DFT results

According to PBEsol, body-centered cubic Ag has an average volume per atom of 16.8 Å³ per atom. As measured, Ag (Fm-3m) has a volume of 17.06 Å³/atom (diffraction).
At the r2SCAN level, NaLuS2 [R-3m, no. 166] shows an average volume per atom of 21.6 Å³ per atom. When it is measured, the volume is 21.49 Å³/atom (293 K, diffraction).
According to r2SCAN, KLiTiS3 [C2/c] has an average volume per atom of 22.1 Å³ per atom.
At the r2SCAN level, Li6AlSn [P4/mmm, no. 123] shows an average volume per atom of 17.4 Å³ per atom.
According to PBE+D3(BJ), Ga2TeSe [R3m, no. 160] has an average volume per atom of 27.2 Å³ per atom.
At the r²SCAN+U level, FeScF6 [Imma, no. 74] shows an average volume per atom of 18.7 Å³ per atom.
At the r²SCAN+rVV10 level, K2Mg2H3F3 [R-3m] shows an average volume per atom of 12.5 Å³ per atom.
At the r²SCAN+D4 level, Li2BiO2(OH) [P2_1/m, no. 11] shows an average volume per atom of 11.6 Å³ per atom.
According to PET-MAD-S 1.6 (machine-learned potential), antifluorite Rb2Se [Fm-3m, no. 225] has an average volume per atom of 43.2 Å³ per atom. Experiment gives it a volume of 42.97 Å³/atom (diffraction).
At the PET-OMat-S (machine-learned potential) level, hcp Ru [P6_3/mmc, no. 194] ((0001) biaxial strain, ε = -0.5%) shows an average volume per atom of 13.7 Å³ per atom. In experiments on unstrained Ru (P63/mmc), the volume is 13.55 Å³/atom (diffraction).
At the EAM (force field) level, α-Mg ((0001) biaxial strain, ε = +1%) shows an average volume per atom of 23.4 Å³ per atom. Experiment gives unstrained Mg (P63/mmc) a volume of 23.79 Å³/atom (diffraction).
At the r2SCAN level, Li4MgP2 [R-3m, no. 166] shows an average volume per atom of 14.9 Å³ per atom.